awaruite (FeNi₃) (-3% strain applied along the [110] axis) was studied in SevenNet-0 (machine-learned potential), where its volume per atom equals 11 Å3/atom. In the lab, unstrained FeNi3 (Pm-3m) shows a volume of 11.14 Å³/atom (diffraction).

Within HSE06 hybrid DFT, AsMoP [#29] is found to have a volume per atom of 16 Å3/atom.

CdPbSe₂ [#166] was studied in r2SCAN meta-GGA, where its volume per atom equals 26 Å3/atom.

Within r2SCAN+rVV10, IrSTe₂Y₄ [#10] is found to have a volume per atom of 26 Å3/atom.

Within r2SCAN meta-GGA, NbO₅Sc₂ [#1] is found to have a volume per atom of 12 Å3/atom.

Hf₂N₃Ru [#139] was studied in DFT (PBEsol), where its volume per atom equals 11 Å3/atom.

CuInSe₃SnTe [#1] was studied in HSE06 hybrid DFT, where its volume per atom equals 29 Å3/atom.

Within r2SCAN meta-GGA, Zr2Ir [I4/mmm] is found to have a volume per atom of 19 Å3/atom.

GeSi [P-6m2] was studied in HSE06 hybrid DFT, where its volume per atom equals 21 Å3/atom.

Within r2SCAN meta-GGA, AgGa6Al5 [C2/m] is found to have a volume per atom of 17 Å3/atom.

Na2AuAs [Cmcm] was studied in PET-MAD-S 1.6 (machine-learned potential), where its volume per atom equals 23 Å3/atom.

Within HSEsol, La3Cu3Bi4 [I-43d] is found to have a volume per atom of 25 Å3/atom.

HgTi [#129] was studied in HSE06 hybrid DFT, where its volume per atom equals 19 Å3/atom. Measurements on HgTi (P4/mmm) find a volume of 18.29 Å³/atom (diffraction).

Within r2SCAN+rVV10, Ga₃LaO₆ [#36] is found to have a volume per atom of 13 Å3/atom.

Cl₆CsIn₂La [#146] was studied in MACE-MPA-0 (machine-learned potential), where its volume per atom equals 40 Å3/atom.

cubic GaMn₃ [#225] (at p = 1.5 GPa) was studied in r2SCAN meta-GGA (remark: doubtful: the cell isn't fully relaxed), where its volume per atom equals 12 Å3/atom.

CdCu₂S₂Se₂Si [#42] (at p = 2 GPa) was studied in DFT-LDA, where its volume per atom equals 19 Å3/atom.

Within SevenNet-l3i5 (machine-learned potential), CoGeNiSi₃ [#160] (+1.6% strain applied along the [0001] axis) is found to have a volume per atom of 14 Å3/atom.

Within DFT (PBEsol), Lu₂SSe₂ [#71] (-2% strain applied along the [001] axis) is found to have a volume per atom of 25 Å3/atom.

Within r2SCAN+SOC, cesium [#166] is found to have a volume per atom of 124 Å3/atom. In experiments on Cs (Im-3m), the volume is 111.66 Å³/atom (78 K, diffraction).

Within HSE06 hybrid DFT, CoGePtSi [#31] is found to have a volume per atom of 14 Å3/atom.

Ge₂IrLaPd [#129] was studied in r2SCAN meta-GGA, where its volume per atom equals 19 Å3/atom.

Within rev-vdW-DF2, Bi₂In₂Te₅ [#164] is found to have a volume per atom of 33 Å3/atom.

S₂Se₃Zn₅ [#160] was studied in DFT (PBEsol), where its volume per atom equals 21 Å3/atom.

S₇Sn₃TeV [#156] was studied in r2SCAN+rVV10, where its volume per atom equals 23 Å3/atom.

CCaCo [#2] was studied in r2SCAN meta-GGA, where its volume per atom equals 16 Å3/atom.

Within DFT (PBEsol), Al₂IrMg₄Pt [#187] (+2% equibiaxial strain in (0001)) is found to have a volume per atom of 18 Å3/atom.

Within Stillinger-Weber (force field), Cd₂Hg₂S₅Zn [#119] (-1.5% equibiaxial strain in (001)) is found to have a volume per atom of 23 Å3/atom.

CDy₃Pb [#221] was studied in r2SCAN meta-GGA, where its volume per atom equals 23 Å3/atom.

Within r2SCAN+rVV10, AsI₆LiRb₂ [#79] is found to have a volume per atom of 38 Å3/atom.

AlCu₃Y₂Zn₄ [#115] was studied in r2SCAN meta-GGA, where its volume per atom equals 17 Å3/atom.

columbite nickel niobate was studied in revPBE, where its volume per atom equals 12 Å3/atom. Experimentally, it has a volume of 11.16 Å³/atom (diffraction).